Palladium (Pd)
Ionization potential: 8.34 eV

Astatine (At)
Ionization potential: 9.32 eV

Platinum (Pt)
Ionization potential: 8.96 eV

Tellurium (Te)
Ionization potential: 9.01 eV

Plutonium (Pu)
Ionization potential: 6.03 eV

Yttrium (Y)
Ionization potential: 6.22 eV

Dysprosium (Dy)
Ionization potential: 5.94 eV

Titanium (Ti)
Ionization potential: 6.83 eV

Silver (Ag)
Ionization potential: 7.58 eV

Cadmium (Cd)
Ionization potential: 8.99 eV